| Compound | Space group | Case | Functional | Volume [Å³ per atom] | experimental value |
|---|---|---|---|---|---|
| Sr3CoO4Cl | P4mm | - | r²SCAN+U | 17.4 | - |
| Mn-Co-Pt compound MnCoPt2 | I-4m2 | - | r²SCAN+rVV10 | 14.0 | - |
| lithium indium selenide (LiInSe) | Pnma | - | HSE06+D3 | 21.2 | - |
| Mo-Ni compound MoNi | P21/m | treated as non-magnetic | r2SCAN | 12.9 | - |
| c-boron nitride | - | under 6 GPa pressure | PET-OMAD-S (machine-learned potential) | 5.8 | BN (F-43m) at ambient pressure: volume = 5.91 Å³/atom (diffraction) |
| lutetium(III) phosphate | I-42m | - | r2SCAN | 11.3 | LuPO4 (I41/amd): volume = 11.44 Å³/atom (298 K, diffraction) |
| copper dinitrate | P21/c | - | r²SCAN+rVV10 | 11.6 | Cu(NO3)2 (Pmn21): volume = 12.92 Å³/atom (diffraction) |
| rhombohedral elemental antimony | - | +1% (10-10) biaxial strain | r2SCAN | 32.0 | unstrained Sb (R-3m): volume = 29.99 Å³/atom (78 K, diffraction) |